DFT results

crystal, symmetry, case, method, remark, result, observed
diamond cubic Si, "Fd-3m, no. 227", fluorine at an interstitial site adjacent to carbon at an interstitial site, HSE06, -, ε(0/−1) − Ev 0.74 eV; Ec − ε(0/−1) 0.40 eV, -
AlScO3, "P21/m, no. 11", -, r2SCAN, -, average volume per atom 11.8 A^3/atom, AlScO3 (Pnma): volume 9.30 Å³/atom (diffraction)
SnPb4Se3Te2, "I4mm, no. 107", +2% equibiaxial strain in (001), AM05, -, theoretical band-gap energy 0.49 eV, -
NiZnP4O12, "C2/c, no. 15", "(0 0 1)-oriented surface, top layer 2 O, then O, from the bulk band edges", r2SCAN+U, -, surface ionization energy 9.79 eV, -
Cr3B7O13Cl, "F-43c, no. 219", -, r2SCAN+U, -, ΔE_hull 0.0 meV per atom; crystallographic density Dx 3.55 g/cm^3, -
Nb3VB7, Cmcm, -, r2SCAN, -, CIE L* 81; a* -1; CIELAB b* 5; colour coordinate C* (CIELAB) 5, -
AcRbSiS4, "P21/m, no. 11", -, r2SCAN+rVV10, -, minimum silicon–sulfur bond distance d_min 2.10 Å; minimum actinium–sulfur bond distance d_min 2.98 Å; minimum rubidium–sulfur bond distance d_min 3.42 Å, -
NiCuTe, F-43m, -2% biaxial strain in the (001) plane, PET-OMat-S (machine-learned potential), without LO-TO splitting, maximum zone-center phonon frequency (no LO-TO splitting) 216 cm⁻¹, -
Sn2PdNi2, "P3m1, no. 156", -, OFR2, -, electronic DOS in a window of about ±0.2 eV centered on the Fermi energy 0.444 states/eV per atom, -
spinel Sc2MnS4, -, "(1 0 0)-oriented surface, top layer a half layer of Mn, then Sc2S4, from the bulk band edges", r2SCAN, -, surface ionization energy 5.84 eV, -
CoAgCa2N2, "Pmmm, no. 47", -, r2SCAN, -, T_ord (mean field) 1310 K; Curie–Weiss temperature -1030 K, -
Ba2SbSnP, "P21/m, no. 11", "(0 1 0)-oriented surface, 6.9 Å thick", PBEsol, -, surface ionization energy 3.58 eV, -